Simulation summary

Crystal	lab value	Theory	Computed band gap [eV]
zincospiroffite (O8Te3Zn2)	band gap 3.75 eV (single crystal, optical absorption)	DFT-HSE06	4.83
antiperovskite InNNi3	-	r2SCAN+rVV10	0.00